{"formula": "P4RuSi4", "sg": "No. 1", "xc": "GW (G0W0 from r2SCAN)", "computed least direct gap [eV]": 2.38, "quasiparticle weight at valence top": 0.75, "quasiparticle weight at conduction bottom": 0.78, "computed band gap with spin-orbit coupling [eV]": 1.94, "computed least direct gap with spin-orbit coupling [eV]": 2.37, "experiment": "band gap 1.9 eV (powder, diffuse reflectance)"}
{"formula": "GeLuNO2", "sg": "No. 74", "xc": "MACE-MPA-0+D3(BJ) (machine-learned potential)", "lowest optical phonon at the zone centre (negative if imaginary) [cm⁻¹]": -115.0}
{"formula": "Ca4CuNi3", "sg": "No. 25", "xc": "r²SCAN", "unscreened plasma energy of free electrons [eV]": 2.94, "least unscreened plasma energy over polarisations [eV]": 2.41, "lowest plasmon [eV]": 7.25, "plasmonic quality −ε1/ε2 at 633 nm": 0.14, "sunlight absorbed by an opaque piece [%]": 45, "daylight through a 10 nm film [%]": 32}
{"formula": "Ag2CdSiTe3Se", "sg": "Cm", "case": "at 300 K", "xc": "r2SCAN+rVV10", "cubic forces at classical thermal displacements percent of harmonic": 23, "four phonon percent of heat carrying phonons scattering": 29, "tunnelling percent of conductivity": 20}
{"formula": "Au4HfMn", "sg": "No. 123", "case": "P = 16 GPa", "xc": "HSE", "lowest optical phonon at the zone centre (negative if imaginary) [cm⁻¹]": 74.17}
{"formula": "NaBa4Be2Zr2B6O18ICl2", "sg": "P42nm", "xc": "r²SCAN", "bulk modulus [GPa]": 55}
{"formula": "Co4FeMn3", "sg": "No. 229", "xc": "HSE", "lowest optical phonon at the zone centre (negative if imaginary) [cm⁻¹]": -58.64}
{"formula": "AcCs2LaS3Te", "sg": "No. 6", "case": "using the Cs2AcLaSeS3 cell parameters", "xc": "PBEsol0", "computed smallest direct gap [eV]": 3.223}
{"formula": "AgS2", "sg": "No. 9", "xc": "r²SCAN", "shear modulus [GPa]": 11.1, "Young's modulus [GPa]": 30.0, "Poisson ratio": 0.35, "density [g/cm³]": 4.39, "hydrostatic bulk modulus [GPa]": 31.5, "universal anisotropy index": 1.6}
{"formula": "Au9InSn2", "sg": "No. 187", "case": "-1.5% isotropic strain within the (0001) plane", "xc": "r²SCAN", "computed band gap [eV]": 0.00}
{"formula": "AuBaCu", "sg": "No. 187", "xc": "GGA-PBEsol", "formation energy [eV/atom]": -0.38}
{"formula": "(001)-oriented DyLaO3 surface", "sg": "No. 62", "xc": "r²SCAN", "surface energy [J/m2]": 1.23}
{"formula": "AsPd5Y", "sg": "No. 123", "xc": "r²SCAN", "computed band gap [eV]": 0.00}
{"formula": "Ag3SSe3V", "sg": "No. 160", "case": "S(i)", "xc": "r2SCAN+rVV10 with HSE06 band edges", "unpaired electrons (charge 0)": 0.00, "unpaired electrons (charge -1)": 1}
{"formula": "Ba3NaO6Ta", "sg": "No. 167", "case": "electron transport", "xc": "HSE06+SOC", "Seebeck coefficient at 300 K (doping 1e+18 per cm³) [μV/K]": -593, "Seebeck coefficient at 300 K (doping 1e+19 per cm³) [μV/K]": -396, "Seebeck coefficient at 300 K (doping 1e+20 per cm³) [μV/K]": -206, "Seebeck coefficient at 300 K (doping 1e+21 per cm³) [μV/K]": -63}
{"formula": "Li8Na2O44U11W2", "sg": "No. 2", "xc": "r2SCAN shifted to the HSE06 gap", "refractive index at 589 nm (at 28° from a)": 2.08, "refractive index at 589 nm (at 58° from b)": 2.12, "refractive index at 589 nm (at 32° from b)": 2.13}
{"formula": "Tc3Co", "sg": "R-3m", "xc": "r²SCAN", "remark": "the magnetic order is undecided", "largest atomic moment [μB]": 0.94, "magnetisation [T]": 0.13, "size of the spin polarisation at Fermi level [%]": 29, "lead of parallel spins over the best other order [meV per magnetic atom]": 4}
{"formula": "Ba3FeBi2O9", "sg": "P-3m1", "xc": "AM05+U", "density of states within about 0.4 eV of the Fermi level [states/eV per atom]": 0.083, "spin polarisation near the Fermi level [%]": -38.96, "largest spin moment on one atom [μB]": 4.152}
{"formula": "TiPH", "sg": "F-43m", "xc": "rVV10", "lowest optical phonon at the zone centre (negative if imaginary) [cm⁻¹]": -446.8}
{"formula": "Bi2U", "sg": "No. 129", "xc": "r2SCAN+rVV10", "states at the Fermi level per eV per atom of its element (U 6d)": 0.20, "states at the Fermi level per eV per atom of its element (U 5f)": 1.00, "states at the Fermi level per eV per atom of its element (Bi 6s)": 0.026, "states at the Fermi level per eV per atom of its element (Bi 6p)": 0.29}
{"formula": "In4Se4Sn", "sg": "No. 205", "xc": "r2SCAN+rVV10", "energy above hull [meV/atom]": 0.0, "cohesive energy [eV/atom]": 3.36, "density [g/cm³]": 5.70, "formation energy with spin-orbit coupling [eV/atom]": -0.598}
{"formula": "Bi2NaO6Ta", "sg": "No. 146", "case": "-3% isotropic strain within the (10-10) plane", "xc": "r²SCAN", "static dielectric constant": 28.6}
{"formula": "fcc Pt (111)/tetragonal TeO2 (101) interface", "xc": "r2SCAN+rVV10 with HSE06 band edges", "remark": "this method failed a lab check: a barrier's change between two metals on one substrate", "electron barrier [eV]": 1.99, "hole barrier [eV]": 2.14}
{"formula": "Pm-3m ZrIr3(100) on Fm-3m MgO(100)", "xc": "r2SCAN+rVV10", "remark": "this method failed a lab check: work of separation", "work of separation [J/m²]": 1.17}
{"formula": "Sb2Te3", "sg": "No. 164", "case": "electron transport", "xc": "HSE06+SOC", "highest power factor over relaxation time (with a coefficient of at least 100 microvolt per K, 300 K) [×10¹⁰ W/(m K² s)]": 4.6}
{"formula": "AlInO3", "sg": "No. 62", "case": "electron transport", "xc": "r2SCAN+SOC", "Seebeck coefficient at 900 K (doping 1e+18 per cm³) [μV/K]": -485, "Seebeck coefficient at 900 K (doping 1e+19 per cm³) [μV/K]": -290, "Seebeck coefficient at 900 K (doping 1e+20 per cm³) [μV/K]": -120}
{"formula": "BeMgO2", "sg": "No. 33", "xc": "r²SCAN", "rms displacement at 298 K (Mg, a) [Å]": 0.071, "rms displacement at 298 K (Mg, b) [Å]": 0.071, "rms displacement at 298 K (Mg, c) [Å]": 0.083, "rms displacement at 298 K (Be, a) [Å]": 0.075, "rms displacement at 298 K (Be, b) [Å]": 0.070, "rms displacement at 298 K (Be, c) [Å]": 0.070}
{"formula": "AuCa6Pt5", "sg": "No. 71", "xc": "r²SCAN", "reflectance (450 nm) [%]": 60, "reflectance (550 nm) [%]": 71, "reflectance (633 nm) [%]": 75, "reflectance (650 nm) [%]": 75}
{"formula": "AsCaMg2Sb", "sg": "No. 156", "xc": "r2SCAN+rVV10 shifted to the HSE06 gap", "refractive index at long wavelengths": 2.95, "electronic permittivity": 8.68, "refractive index at 589 nm": 3.43, "birefringence at long wavelengths": 0.077, "birefringence at 589 nm": 0.139, "onset of direct absorption at 1 per μm [eV]": 1.97}
{"formula": "Au2BiPd3", "sg": "No. 65", "xc": "r²SCAN", "reflectance (450 nm) [%]": 59, "reflectance (550 nm) [%]": 61, "reflectance (633 nm) [%]": 59, "reflectance (650 nm) [%]": 59}
{"formula": "BaMg2O3", "sg": "Immm", "xc": "r²SCAN", "electrons per atom (filled shells, Ba 5p)": 5.9, "band centre from the valence band top (filled shells, Ba 5p) [eV]": -10.97, "electrons per atom (filled shells, O 2p)": 5.5, "band centre from the valence band top (filled shells, O 2p) [eV]": -1.61}
{"formula": "Sr2Pt3O9", "sg": "I23", "case": "at 600 K", "xc": "r²SCAN", "remark": "metallic, and in good metals electrons carry most of the heat; the lattice part leaves out scattering by electrons, so may be too high", "lattice thermal conductivity [W/(m K)]": 2.6, "isotopically pure lattice thermal conductivity [W/(m K)]": 2.6, "lattice thermal conductivity in 100 nm grains [W/(m K)]": 2.0, "lattice thermal diffusivity [mm²/s]": 0.96, "isochoric heat capacity [MJ/(m³ K)]": 2.68, "heat capacity weighted anharmonic linewidth percent of frequency": 2.4}